Computed values

Calculations on L21 InAu2Y with LDA yield an electronic density of states near the Fermi level (within about 0.2 eV) of 0.399 states/eV per atom and a Fermi-surface average of vF of 8.444 10⁵ m/s.
With r²SCAN+D4, we obtain for Pt2Te3 (space group P21/m) an E_form of -0.37 eV atom⁻¹.
Calculations on Ca2MgWO6 (space group R-3) with r2SCAN yield a maximum zone-center phonon frequency without the nonanalytic correction of 854 1/cm. In the lab, Ca2MgWO6 (P21/c) shows a highest zone-centre phonon of 836 cm⁻¹ (powder, Raman).
Calculations on monoclinic HfRb2Se3 (space group C2/c) with r²SCAN+rVV10 yield a pressure coefficient of the mean refractive index of 39.17 10⁻³ per GPa, a highest AO figure of merit for longitudinal acoustic waves of 169.7 10⁻¹⁵ s³/kg and a largest Brillouin scattering figure of merit n⁷p²/ρv of 1319.4 10⁻⁹ m² s/kg.
With r2SCAN, we obtain for hexagonal CoLi2Si3 (space group P-6m2) a volume per atom of 13.6 Å³/atom.
Calculations on CsHoTe2 (space group R-3m) with PBE yield a volume per atom of 39.7 Å³/atom.
Calculations on CoO (space group P42/mnm) with r²SCAN+U+rVV10 yield a maximum atomic magnetic moment μ_max of 2.44 μ_B, a μ0M of 0.00 T and a lowest energy among non-FM spin configurations, referenced to FM of -55 meV per magnetic atom. Measurements on CoO (Fm-3m) find an ordered moment of 3.98 μB (for Co).
With HSE06, we obtain for rhombohedral MoAlLi2O4 (space group R-3m) an E_form of -2.33 eV atom⁻¹.